BCuLaN (P4/nmm) was studied in r²SCAN (remark: without LO-TO splitting), where its highest-frequency Γ mode without LO–TO splitting equals 1050 cm-1. SrLa2Ta2N6 (I4/mmm) was studied in HSE06+SOC, where its undoped conductivity σ divided by scattering time τ at 600 K equals 0.0030 ×10¹⁸ per Ω m s and its undoped conductivity σ divided by scattering time τ at 900 K equals 0.077 ×10¹⁸ per Ω m s. Within r2SCAN+rVV10, Cu$_{2}$Se$_{3}$SnTeZn (Cm) is found to have a calculated E$_{gap}$ of 0.0 eV. C$_{12}$H$_{10}$Dy$_{2}$O$_{16}$ (P$\bar{1}$) was studied in r2SCAN+rVV10, where its mean Bader effective charge Q$_{B}$ of Dy equals 2.35 e, its mean Bader effective charge Q$_{B}$ of H equals 0.53 e, its mean Bader effective charge Q$_{B}$ of C equals 0.87 e and its mean Bader effective charge Q$_{B}$ of O equals -1.28 e. Within HSE06+D3, S$_{2}$SnZn (Cm) (remark: doubtful: the k-points may have missed a band edge, or a crossing of bands) is found to have a calculated E$_{gap}$ of 2.4 eV. Within HSE06, Pb₂DyUS₆ (R3) (remark: 4f levels left out) is found to have a calculated E$_{gap}$ of 2.2 eV. C$_{6}$H$_{4}$Br$_{2}$O$_{2}$Se (Pc) (under an applied pressure of 1.5 GPa) was studied in r2SCAN+D3(BJ), where its calculated lowest direct bandgap equals 3.144 eV. Fe on Li's site in Li4SeO5 (C2/c) (site 8f at 0.2 0.34 0.15) was studied in r2SCAN with HSE06 band edges (remark: further charges may be stable), where its 0–0 transition energy for electron capture starting from charge state +2 equals 3.02 eV, its lattice reorganization energy λ (e⁻ capture, initial q = +2) equals 0.77 eV, its ⟨ħω⟩ (e⁻ capture, initial q = +2) equals 78 meV, its lower bound on the HR factor for electron capture at charge +2 equals 9.8, its classical electron capture barrier for charge state +2 equals 1.65 eV and its luminescence band maximum for radiative capture of an electron by the defect with charge +2 equals 2.25 eV. Al$_{4}$Co$_{5}$In (P4/mmm) was studied in r²SCAN (remark: metallic, and in good metals electrons carry most of the heat), where its B/G equals 1.42, its longitudinal acoustic velocity equals 6.59 km s⁻¹, its transverse wave speed c$_{T}$ equals 3.97 km s⁻¹, its mean sound velocity v$_{m}$ equals 4.39 km s⁻¹, its Debye temperature T$_{D}$ equals 569 K and its minimum lattice thermal conductivity equals 1.5 W/m·K. Au$_{2}$SiY (Pnma) was studied in r²SCAN, where its ρλ along the worst axis equals 34.6 ×10⁻¹⁶ Ω m². gray arsenic (R$\bar{3}$m) was studied in PBE, Reuss's bound, as under hydrostatic pressure, where its K$_{0}$ equals 26 GPa. As measured, As (R-3m) has a bulk modulus of 59 GPa. Within r2SCAN+rVV10, F$_{16}$GeSn$_{6}$ (C2/c) is found to have a number of electrons in occupied 5s states per Sn atom of 1.7, a barycentre of the filled part of the Sn 5s band referenced to the valence band edge E$_{v}$ of -3.04 eV, a number of electrons in occupied 5p states per Sn atom of 0.8, a barycentre of the filled part of the Sn 5p band referenced to the valence band edge E$_{v}$ of -3.48 eV, a number of electrons in occupied 4s states per Ge atom of 0.5 and a barycentre of the filled part of the Ge 4s band referenced to the valence band edge E$_{v}$ of -9.16 eV. YRuSi (P4/nmm) (on the lattice of YFeSi) was studied in revTPSS, where its electronic DOS in a window of about ±0.2 eV centered on the Fermi energy equals 0.727 states/eV per atom. Hole carriers in BaO$_{8}$SnV$_{2}$ (C2/m) was studied in r2SCAN+SOC, where its Seebeck coefficient at 600 K and a carrier concentration of 1e+18 cm⁻³ equals 748 uV/K, its Seebeck coefficient at 600 K and a carrier concentration of 1e+19 cm⁻³ equals 550 uV/K, its Seebeck coefficient at 600 K and a carrier concentration of 1e+20 cm⁻³ equals 353 uV/K and its Seebeck coefficient at 600 K and a carrier concentration of 1e+21 cm⁻³ equals 167 uV/K. Zn2InPN4 (I-4) was studied in GGA-PBEsol, where its min. optical phonon freq. at Γ (imag. as negative) equals 148.7 cm-1, its mean high-frequency relative permittivity equals 5.987 and its isotropically averaged refractive index n(λ → ∞) equals 2.447. TeY$_{2}$Zn (R$\bar{3}$m) was studied in r2SCAN+rVV10, where its EFG V$_{zz}$ (Y) equals 0.12 ×10²¹ V/m², its quadrupole asymmetry parameter for yttrium equals 0.00, its EFG V$_{zz}$ (Zn) equals -7.19 ×10²¹ V/m², its quadrupole asymmetry parameter for zinc equals 0.00, its abs(C$_{Q}$) for Zn equals 21.2 MHz and its highest-frequency Zn NQR line equals 6.36 MHz. Within r2SCAN+SOC, Co$_{2}$Si$_{2}$Th (I4/mmm) is found to have a spin magnetization μ₀M of 0.21 T. ScSn (Cmcm) was studied in HISS, where its calculated E$_{gap}$ equals 0.0 eV. Ta$_{4}$AlC$_{3}$(0001) (P6$_{3}$/mmc)/tellurium(10$\bar{1}$0) (P3$_{1}$21) was studied in r2SCAN+rVV10 (remark: this method failed a lab check: work of separation), where its interface separation energy equals 2.90 J m-2. Within r2SCAN+U+rVV10, AgBr$_{8}$Fe$_{2}$K (P$\bar{3}$) is found to have a Fe–Br nearest-neighbor distance of 2.35 angstrom, an Ag–Br nearest-neighbor distance of 2.81 angstrom and a K–Br nearest-neighbor distance of 3.79 angstrom. Br$_{4}$InMnTl (P2$_{1}$/m) was studied in r2SCAN+U+rVV10, where its atomic volume equals 33 Å^3/atom. InO$_{6}$Y$_{3}$ (Ia$\bar{3}$) was studied in HSE06, where its calculated direct gap E$_{g}$^dir equals 4.06 eV. Experiment gives Y1.5In0.5O3 (alloy, Ia-3) a band gap of 4.7 eV (film, UV-vis transmission). Within r²SCAN, calcium orthosilicate (P2$_{1}$/m) is found to have an energy above the convex hull of 35 meV per atom, a crystal binding energy relative to isolated atoms of 6.18 eV atom⁻¹ and a calculated density of 3.12 g/cm^3. When Ca2SiO4 (II, orthorhombic) is measured, the density is 3.28 g/cm³ (298 K). LaBiSb2 (P4/mmm) was studied in r2SCAN+rVV10, where its average atomic basin volume of lanthanum from Bader analysis equals 22.9 Å3, its average atomic basin volume of bismuth from Bader analysis equals 30.2 Å3 and its average atomic basin volume of antimony from Bader analysis equals 31.6 Å3. AgAlIn$_{4}$Te$_{8}$ (P$\bar{4}$2m) was studied in r2SCAN+rVV10, where its root-mean-square displacement of silver along the c axis at 298 K equals 0.181 angstrom, its √⟨u_⊥c²⟩ of Ag at 298 K equals 0.182 angstrom, its root-mean-square displacement of indium along the c axis at 298 K equals 0.136 angstrom, its √⟨u_⊥c²⟩ of In at 298 K equals 0.128 angstrom, its root-mean-square displacement of aluminum along the c axis at 298 K equals 0.119 angstrom and its √⟨u_⊥c²⟩ of Al at 298 K equals 0.131 angstrom. Within r²SCAN, Mg$_{4}$Pd$_{15}$Zn (P4/mmm) is found to have an unscreened Drude plasma energy of 5.20 eV, a lowest bare plasma energy over all polarisations of 5.03 eV, a plasmonic FOM (−Re ε/Im ε) at 633 nm of 0.32, a solar absorptance of an opaque sample of 32 %, a T$_{lum}$ (film thickness 10 nm) of 25 % and a width of the hyperbolic region of 0.00 eV. In 3d in GaIn$_{3}$N$_{4}$ (Cm) (reference: indium, in space group 139) was studied in r²SCAN, where its core-level-to-VBM binding energy difference equals 442.98 eV, its core-level binding energy shift equals -0.92 eV, its initial-state component of the XPS chemical shift equals -1.98 eV and its final-state contribution to the core-level shift equals 1.06 eV. Within r²SCAN, As$_{3}$PRu$_{2}$ (Pm) is found to have a centre wavenumber of the strongest Raman band of 210 cm-1, an integrated intensity of the strongest Raman line as a percentage of the total of 23, a scattering efficiency of the strongest Raman line of 2500 ×10⁻⁹ per cm per sr, a total Raman scattering efficiency S of 11000 ×10⁻⁹ per cm per sr and a directionally averaged high-frequency permittivity of 19.30. TiTaO4 (Cmm2) was studied in GGA-PBEsol, where its calculated density equals 7.30 g/cm^3, its ΔE vs. competing phases equals 12 meV per atom and its electronic DOS g(E$_{F}$) equals 0.31 per eV per atom. RuSiP3O11 (R-3c) (at 300 K) was studied in r²SCAN, where its frequency ω at which the normalized cumulative κ$_{L}$ of 100 nm grains reaches 50% equals 67 cm-1 and its frequency ω at which the normalized cumulative κ$_{L}$ of 100 nm grains reaches 90% equals 215 cm-1. Within r²SCAN, CrSi2-type HfSn$_{2}$ is found to have a mean on-site force constant Φ$_{ii}$ of Hf of 127 N/m and a mean on-site force constant Φ$_{ii}$ of Sn of 112 N/m. Within r²SCAN, B$_{2}$InPt$_{7}$ (C222) is found to have an Im ε$_{inter}$ at ħω = 3 eV of 14 and an Im ε$_{inter}$ at ħω = 5 eV of 8.0.